Computed values

crystal & symmetry & case & functional & remark & result & experimental value \\
\hline
CaMo2O7 & P21 & electrons & r²SCAN + spin-orbit coupling & The electrons are so heavy that they may hop rather than move in bands, which the calculation assumes & highest power factor over relaxation time (300 K) 3.8 ×10¹⁰ W/(m K² s); highest power factor over relaxation time (600 K) 3.5 ×10¹⁰ W/(m K² s); highest power factor over relaxation time (900 K) 3.0 ×10¹⁰ W/(m K² s) & - \\
Y4Pd3Pt & Pm & - & r2SCAN meta-GGA & - & width of hyperbolic range 0.00 eV; mean interband ε2 from 800 to 2500 nm 34 & - \\
LaCrTe3 & Pnma & - & r²SCAN+rVV10 & - & energy above hull 0.0 meV/atom; cohesive energy 4.28 eV/atom; density 6.82 g/cm³; formation energy with spin-orbit coupling -1.171 eV/atom & - \\
rosiaite-type CaSb$_{2}$O$_{6}$ & - & Si substituting for Sb & HSE06 hybrid DFT & - & transition level above valence band (0/-1) 1.51 eV; transition level below conduction band (0/-1) 3.27 eV & - \\
fcc Pb(100) on monoclinic AlGa$_{3}$N$_{4}$(010) [wurtzite (11-20)] & - & - & r²SCAN+rVV10 & - & shortest distance across 2.43 Å; interface dipole -0.58 eV & - \\
orthorhombic CaRuSb$_{2}$Te$_{6}$ & Pmc2$_{1}$ & - & r2SCAN meta-GGA & - & formation energy -0.48 eV per atom & - \\
orthorhombic BaZn$_{2}$ & Imma & - & r2SCAN meta-GGA & - & nearest neighbours (Zn–Zn) 2.69 Å; nearest neighbours (Ba–Zn) 3.30 Å & - \\
cubic Ni$_{4}$SnSiO$_{8}$ & F$\bar{4}$3m & at 8 GPa & HSE06 hybrid DFT & - & calculated band gap 3.59 eV & - \\
fcc Pt(100) on rock-salt InTe(100) & - & - & r²SCAN+rVV10 & - & work of separation 2.45 J/m²; shortest distance across 2.58 Å; contact potential 1.45 eV & - \\
orthorhombic Li$_{2}$MnCl$_{4}$ & Imma & - & r²SCAN+U & - & Neel temperature 2.2 K; mean field temperature 3.6 K; Curie Weiss temperature -2.6 K; magnon bandwidth 0.77 meV; fastest magnon speed 0.25 km/s; slowest magnon speed 0.08 km/s & - \\
tetragonal Zn$_{5}$STe$_{4}$ & I$\bar{4}$ & - & DFT-LDA & - & volume 24.8 Å³ per atom & - \\
orthorhombic La$_{3}$BiTe$_{2}$ & Immm & - & r²SCAN+rVV10 & - & states at Fermi level with spin-orbit coupling 0.56 per eV per atom & - \\
orthorhombic InGaNSb & Pmn2$_{1}$ & Si substituting for N, 1 in 8 & HSE06 hybrid DFT & - & density of states within about 0.4 eV of the Fermi level 0.074 states/eV per atom & - \\
hexagonal Nb$_{6}$CoSn$_{2}$ & P$\bar{6}$2m & - & r2SCAN meta-GGA & - & states at the Fermi level 0.48 per eV per atom & - \\
CuSeO4 & P-1 & at 300 K & r2SCAN meta-GGA & - & median speed (heat carriers) 2.4 km/s & - \\
YVS4 & P-1 & - & rVV10 & - & calculated smallest direct gap 1.373 eV & - \\
monoclinic Hf$_{8}$Pd$_{4}$As$_{3}$P & Cm & - & PET-OMat-S (machine-learned potential) & - & lowest optical phonon at the zone centre (negative if imaginary) 56.49 cm⁻¹ & - \\
SrCuGe2 & Cmcm & - & r2SCAN meta-GGA & - & elastic constant (C44) 56.3 GPa; elastic constant (C55) 42.2 GPa & - \\
orthorhombic BaSrCdSb$_{2}$ & Cmc2$_{1}$ & - & r²SCAN+rVV10 & - & energy above hull 0.0 meV/atom; cohesive energy 3.30 eV/atom; density 5.51 g/cm³; formation energy with spin-orbit coupling -1.080 eV/atom & - \\
D022 TaAl$_{3}$ & - & - & r2SCAN meta-GGA & - & volume 15.6 Å³ per atom & volume = 15.75 Å³/atom (293 K, diffraction) \\
50.3ZrO$_{2}$·27.2SiO$_{2}$·17.8HfO$_{2}$·4.7La$_{2}$O$_{3}$ glass & - & - & r²SCAN+rVV10 & a learned potential made the glass; this method failed its lab check; its conductivities tend to be low & Allen-Feldman thermal conductivity (100 K) 0.399 W/(m K); Allen-Feldman thermal conductivity (150 K) 0.556 W/(m K); Allen-Feldman thermal conductivity (200 K) 0.669 W/(m K); Allen-Feldman thermal conductivity (250 K) 0.749 W/(m K); Allen-Feldman thermal conductivity (400 K) 0.880 W/(m K); Allen-Feldman thermal conductivity (500 K) 0.921 W/(m K) & - \\
hexagonal Sc$_{3}$Al$_{4}$Si$_{2}$ & P$\bar{6}$2m & - & r2SCAN meta-GGA & metallic, and in good metals electrons carry most of the heat & bulk over shear modulus 1.67; longitudinal sound speed 7.46 km/s; transverse sound speed 4.30 km/s; mean sound speed 4.77 km/s; Debye temperature 547 K; minimum lattice thermal conductivity 1.3 W/(m K) & - \\
orthorhombic Hf$_{4}$NbRh$_{3}$ & Pmmm & - & r2SCAN meta-GGA & - & colour CIELAB (L*) 79; colour CIELAB (a*) 2; colour CIELAB (b*) 6; colour CIELAB (C*) 6 & - \\
F-43m CdS(111)A on P-421m AgYTe2(101) & - & - & r²SCAN+rVV10 & - & work of separation 0.86 J/m²; shortest distance across 2.52 Å; interface dipole -0.34 eV & - \\